Computed values

Bi2O2Se (I4/mmm), at 5 GPa by PBEsol → lattice constant a 3.822 Å, lattice constant c 11.86 Å, density 10.14 g/cm³, mean distance to the nearest neighbour 2.472 Å, shortest distance from O to its first shell of neighbours 2.293 Å, longest distance from O to its first shell of neighbours 2.293 Å [observed: Bi2O2Se (tetragonal layered, I4/mmm) at ambient pressure: a = 3.88, c = 12.16 Å]
LiGdSe$_{2}$ (R-3m) by r2SCAN → bulk over shear modulus 1.71, longitudinal sound speed 3.68 km/s, transverse sound speed 2.11 km/s, mean sound speed 2.34 km/s, Debye temperature 243 K, minimum lattice thermal conductivity 0.53 W/(m K)
wolframite-type InTaO$_{4}$ by HSE06 → theoretical band gap 5.32 eV
CaAl$_{2}$S$_{4}$ (Fddd), 300 K by r2SCAN → lattice thermal conductivity within one 100 nm grain (a) 2.6 W/(m K), lattice thermal conductivity within one 100 nm grain (b) 1.9 W/(m K), lattice thermal conductivity within one 100 nm grain (c) 1.1 W/(m K)
melt-quenched amorphous Co$_{0.84}$Ta$_{0.04}$Zr$_{0.04}$B$_{0.08}$ by r2SCAN (remark: a learned potential made the glass) → harmonic heat capacity (100 K) 0.213 J/(g K), harmonic heat capacity (150 K) 0.288 J/(g K), harmonic heat capacity (200 K) 0.329 J/(g K), harmonic heat capacity (250 K) 0.352 J/(g K), harmonic heat capacity (300 K) 0.367 J/(g K), harmonic heat capacity (400 K) 0.383 J/(g K)
Ta2Nb4PtAl (Pmmm), (012) surface by r2SCAN → surface energy 2.44 J/m²
ScZrCo2 (Fm-3m) by r2SCAN → log moment slope with log volume 1.66, hydrostatic bulk modulus 122 GPa
MAX-phase Ti$_{2}$GaN by SOGGA → volume 12.6 Å³ per atom
D03 Fe3Ga (Fm-3m), Mg substituting for Ga, 1 in 8 by PBEsol → density of states within about 0.4 eV of the Fermi level 1.018 states/eV per atom, spin polarisation near the Fermi level -25.64 %, net spin moment of the cell 47.86 μB, largest spin moment on one atom 2.393 μB
ScZrTi (P-6m2) by r2SCAN → volume 21.4 Å³ per atom
SrGeWO$_{6}$ (P312), 300 K by r2SCAN → frequency below which heat is carried (50%) 51 cm-1, frequency below which heat is carried (90%) 137 cm-1
La$_{6}$YTe$_{8}$ (Fm-3m) by r2SCAN+rVV10 → unscreened plasma energy of free electrons 3.37 eV, lowest plasmon 10.50 eV, sunlight absorbed by an opaque piece 63 %, daylight through a 10 nm film 78 %, mean interband ε2 from 800 to 2500 nm 3.7